First-principles data

With DFT (PBEsol), we obtain for chalcopyrite AgAlS₂ (remark: without LO-TO splitting) a highest phonon wavenumber at q = 0 (without LO–TO splitting) of 435 cm^-1. Experimentally, LuPO4 (I41/amd) at ambient pressure has a highest zone-centre phonon of 1069 cm⁻¹ (single crystal, polarized micro-Raman at room temperature). Calculations on xenotime-type LuPO₄ (at p = 3 GPa) with PET-OMAD-S (machine-learned potential) (remark: without LO-TO splitting) yield a highest phonon wavenumber at q = 0 (without LO–TO splitting) of 1041 cm^-1. With r2SCAN meta-GGA, we obtain for orthorhombic In1 N4 Nb1 Ti1 in No. 46 (remark: without LO-TO splitting) a highest phonon wavenumber at q = 0 (without LO–TO splitting) of 858 cm^-1. With DFT (PBEsol), we obtain for cubic SrCl₂ (remark: without LO-TO splitting) a highest phonon wavenumber at q = 0 (without LO–TO splitting) of 180 cm^-1. Calculations on delafossite YCuO₂ in No. 166 with DFT (PBEsol) (remark: without LO-TO splitting) yield a highest phonon wavenumber at q = 0 (without LO–TO splitting) of 678 cm^-1. Calculations on tetragonal Al1 Ga2 P2 Sb1 in No. 119 with PET-OMAD-S (machine-learned potential) (remark: without LO-TO splitting) yield a highest phonon wavenumber at q = 0 (without LO–TO splitting) of 408 cm^-1. Experimentally, Ge (Fd-3m) has a highest zone-centre phonon of 301 cm⁻¹ (Raman spectroscopy). Calculations on diamond-cubic Ge in Fd-3m with PET-OMAD-S (machine-learned potential) (remark: without LO-TO splitting) yield a highest phonon wavenumber at q = 0 (without LO–TO splitting) of 284 cm^-1. With r2SCAN meta-GGA, we obtain for tetragonal Li3 Na1 O4 Si1 in No. 88 (remark: without LO-TO splitting) a highest phonon wavenumber at q = 0 (without LO–TO splitting) of 993 cm^-1. Calculations on vacancy-ordered double perovskite Cs₂TeI₆ (at p = 1 GPa) with MACE-MPA-0 (machine-learned potential) (remark: without LO-TO splitting) yield a highest phonon wavenumber at q = 0 (without LO–TO splitting) of 151 cm^-1. With DFT (PBEsol), we obtain for HfIr3 in Pm-3m (+2.4% biaxial strain in the (001) plane, other dimensions held) (remark: without LO-TO splitting) a highest phonon wavenumber at q = 0 (without LO–TO splitting) of 157 cm^-1. With DFT-LDA, we obtain for hexagonal N2 Ti1 W1 in No. 187 (remark: without LO-TO splitting) a highest phonon wavenumber at q = 0 (without LO–TO splitting) of 647 cm^-1. Calculations on Ti in P6/mmm (at 6 GPa) with GFN1-xTB (tight binding) (remark: without LO-TO splitting) yield a highest phonon wavenumber at q = 0 (without LO–TO splitting) of 298 cm^-1.